Crystal & Space group & System & experimental value & Method & Remark & Result \\
\hline
Y$_4$Rh$_2$IrCu & P4/mmm, No. 123 & - & - & r²SCAN & metallic, and in good metals electrons carry most of the heat & bulk over shear modulus 3.19; longitudinal sound speed 4.28 km/s; transverse sound speed 2.01 km/s; mean sound speed 2.27 km/s; Debye temperature 248 K; minimum lattice thermal conductivity 0.62 W/(m K) \\
amorphous Ge44Te45Se11 & - & - & - & r²SCAN+rVV10 & a learned potential made the glass; its conductivities tend to be high & Cahill-Pohl minimum thermal conductivity at 300 K 0.29 W/(m K); Cahill-Pohl minimum thermal conductivity at high temperature 0.30 W/(m K); longitudinal speed of sound 2.49 km/s; transverse speed of sound 1.38 km/s \\
C15H14FNO2 & C2 & - & - & r²SCAN+rVV10 shifted to the HSE06 gap & - & refractive index at long wavelengths 1.78; electronic permittivity 3.17; refractive index at 589 nm 1.84; birefringence at long wavelengths 0.213; birefringence at 589 nm 0.244; Abbe number 18 \\
LaSeF (10$\bar{1}$0) on top of ZnGa$_2$O$_4$ (100) & - & - & - & r²SCAN+rVV10 & - & shortest distance across 2.06 Å \\
GdSeI & Pmmn, No. 59 & - & - & r²SCAN+rVV10 & - & largest spin moment within a sphere 6.99 μB \\
Ba$_2$SrSn$_2$As$_4$ & C2/m, No. 12 & - & - & r²SCAN+rVV10 & - & unscreened plasma energy of free electrons 2.91 eV; least unscreened plasma energy over polarisations 0.30 eV; lowest plasmon 11.59 eV; interband onset 0.38 eV; sunlight absorbed by an opaque piece 58 %; daylight through a 10 nm film 35 % \\
Ba6Bi2PN & P21/c & - & - & r²SCAN+rVV10 & - & volume 38 Å³/atom \\
CuCoHfS$_4$ & Imma, No. 74 & - & - & r²SCAN shifted to the HSE06 gap & - & calculated onset above band gap 0.09 eV; onset of direct absorption at 10 per μm 1.40 eV; direct absorption at 589 nm 28 per μm; efficiency of an ideal solar cell 0.5 μm thick by direct absorption 30.5 % \\
PtS-type platinum monoxide & - & (100) slab, outermost layer a half-occupied layer of PtO$_2$, subsurface Pt & - & r²SCAN & - & work function 5.8 eV \\
Tl$_2$CdSiS$_4$ & I$\bar{4}$2m, No. 121 & - & - & r²SCAN+rVV10 shifted to the HSE06 gap & - & refractive index at 589 nm (across c) 2.84; refractive index at 589 nm (along c) 3.03 \\
Y12Fe6Ge & Im-3 & - & - & r²SCAN & - & calculated band gap 0.0 eV \\
NbFeGe & Pnma, No. 62 & (010) slab, d$_{slab}$ = 9.5 Å & - & r²SCAN & - & density of states within about 0.2 eV of the Fermi level 0.608 states/eV per atom; spin polarisation near the Fermi level -29.57 %; largest spin moment on one atom 3.014 μB \\
NaS2 & I-42d & (001) surface, ending in 2 S over Na, 2 S and 2 Na & - & r²SCAN & - & outer atoms move out from slab middle (S) -0.04 Å \\
Ba3SiO & Pnma & electrons & - & r²SCAN + SOC & The undoped crystal's own electrons and holes change the coefficient by 10 μV/K or more up to 10¹⁹ per cm³ at 600 K and up to 10¹⁹ at 900 K, and the second set's often at heavier doping and lower temperature too. Those values hang on the gap, and on giving electrons and holes the same relaxation time. r2SCAN usually makes a gap too narrow. HSE06 gives these bands a gap of 0.60 eV & highest power factor over relaxation time (300 K) 5.4 ×10¹⁰ W/(m K² s); highest power factor over relaxation time (600 K) 17 ×10¹⁰ W/(m K² s); highest power factor over relaxation time (900 K) 30 ×10¹⁰ W/(m K² s) \\
Ge3Se & Cmcm & - & - & HSE06 & - & volume 20 Å³/atom \\
VCoNi2 & Amm2 & - & - & r²SCAN & - & electrons per atom (filled shells, V 3d) 4.0; band centre from the Fermi level (filled shells, V 3d) -2.66 eV; electrons per atom (filled shells, Co 3d) 7.8; band centre from the Fermi level (filled shells, Co 3d) -2.55 eV; electrons per atom (filled shells, Ni 3d) 8.8; band centre from the Fermi level (filled shells, Ni 3d) -2.58 eV \\
monoclinic gallia & - & native O interstitial & - & HSE06 & - & transition level above valence band (+1/0) 1.45 eV; transition level below conduction band (+1/0) 2.73 eV; transition level above valence band (0/-2) 3.29 eV; transition level below conduction band (0/-2) 0.89 eV \\
antimony occupying Ge or Si lattice sites at the interface of Si$_{0.75}$Ge$_{0.25}$ on (001)-oriented silicon & - & impurity sheet density 1.69×10¹⁴ cm⁻² & - & HSE06 & the alloy is an ordered stand-in & segregation energy (from the interior of Si) -0.03 eV; segregation energy (from the interior of Si0.75Ge0.25) 0.01 eV; partition energy (inside Si0.75Ge0.25 less inside Si) -0.04 eV \\
C15 HfCo$_2$ & Fd$\bar{3}$m, No. 227 & - & volume 13.68 Å³/atom (diffraction) & r²SCAN & - & volume 14 Å³/atom \\
CrSnVO6 & P42nm & - & - & r²SCAN+U shifted to the HSE06 gap & - & refractive index at 589 nm (across c) 2.88; refractive index at 589 nm (along c) 3.14 \\
Sr$_2$ScSbO$_6$ & P2$_1$/c, No. 14 & substitutional F on the O site, 4e Wyckoff site, (x, y, z) = (0.2, 0.01, 0.26) & - & r²SCAN with HSE06 band edges & - & emission width at 300 K (hole capture at charge -1) 0.77 eV \\
Ag$_2$CrF$_6$ & P4$_2$/mnm, No. 136 & - & - & r²SCAN+U & - & volume 14 Å³/atom \\
Ta$_2$V$_3$Ir & P6$_3$/mmc, No. 194 & - & - & r²SCAN & - & quadrupole coupling size (V) 3.28 MHz; highest NQR line (V) 0.647 MHz \\
TiTeO$_4$ & Pna2$_1$, No. 33 & - & - & r²SCANh & - & energy of formation -2.1 eV/atom \\
Y2Ir3Si5 & Ibam & neutral Si vacancy, site 8g at 0 0.23 0.25, Si-rich & - & r²SCAN & - & unrelaxed formation energy 2.38 eV; change of net moment 0.0 μB \\
Td-MoTe$_2$–monolayer arsenene interface & - & - & - & r²SCAN+rVV10 & - & unrelaxed work of separation 0.273 J/m²; spacing 3.22 Å; work function of the contact 4.83 eV; change of vacuum level on adding the sheet -0.0245 eV \\
BaNiF$_5$ & P2$_1$2$_1$2$_1$, No. 19 & - & - & HSE06 & - & electronic permittivity 2.67; refractive index 1.63; birefringence 0.035; reflectance below the gap 0.058; electronic polarisability 8.08 Å³ per formula unit \\
VAlO$_3$ & P6$_3$/mmc, No. 194 & - & - & LDA & doubtful: it includes the strain energy of another functional's geometry & energy of formation -2.9 eV/atom \\
Zn$_3$Al$_2$S$_6$ & R3, No. 146 & - & - & r²SCAN & - & electron Frohlich coupling 0.714; electron polaron binding 30 meV; electron polaron mass 0.28 m_e; hole Frohlich coupling 2.06; hole polaron binding 89 meV; hole polaron mass 2.8 m_e \\
barium zinc oxysulfide & Cmcm, No. 63 & - & - & r²SCAN & - & mean Bader basin volume (Ba) 24.1 Å³; mean Bader basin volume (Zn) 11.5 Å³; mean Bader basin volume (O) 14.5 Å³; mean Bader basin volume (S) 28.0 Å³ \\
MgAu (100) on top of Y$_3$Al$_5$O$_{12}$ (100) & - & - & - & r²SCAN+rVV10 & this method failed a lab check: work of separation & work of separation 1.51 J/m² \\
Rb$_3$MoO$_4$ & Pmn2$_1$, No. 31 & - & - & HSE06 & - & calculated least direct gap 1.70 eV \\